Computed values

orthorhombic Ru₂AuAl₃ (Cmmm) was studied in r2SCAN meta-GGA, where its average net Bader charge per Ru atom equals -2.19 e, its average net Bader charge per Au atom equals -1.78 e and its average net Bader charge per Al atom equals 2.05 e.
rhombohedral Rh₂Pd₃ (R3̄m) was studied in SG4, where its mean atomic volume equals 14.1 Å^3/atom.
Within PET-OMat-S (machine-learned potential), hexagonal HfMnC (P6̄2m) is found to have a mean atomic volume of 11.2 Å^3/atom.
Within r2SCAN+rVV10 with HSE06 band edges, Fd-3m ZnGa2O4(100) on Pnnm FeAs2(101) is found to have a ΔEv (ZnGa₂O₄ relative to FeAs₂) of -2.78 eV and a ΔEc (ZnGa₂O₄ relative to FeAs₂) of 0.316 eV.
the interface between In₃Hf and amorphous HfSiO₄ was studied in r2SCAN meta-GGA (remark: a learned potential made the glass), where its Φm of the separated electrode equals 4.022 eV and its work of separation with slabs frozen at the interface geometry equals 0.446 J/m^2.
The titanium-fluorine pair (Ti_Hf–F_O) in zircon-type hafnium(IV) silicate was studied in HSE06 hybrid DFT, where its binding energy Eb for EF at the VBM (positive means attraction) equals 0.20 eV, its binding energy Eb for EF at midgap (positive means attraction) equals 0.67 eV and its binding energy Eb for neutral pair from neutral constituents (positive means attraction) equals 3.27 eV.
Experiment gives SiO2 (P3221) a bulk modulus of 37.8 GPa (295 K, Voigt-Reuss-Hill average of measured elastic constants). low quartz (silicon(IV) oxide) was studied in r2SCAN meta-GGA, where its bulk modulus equals 38 GPa.
Y2Ge2O7 (P43212) was studied in HSE06 hybrid DFT, where its calculated minimum direct energy gap equals 5.83 eV and its calculated Eg (with SOC) equals 5.82 eV.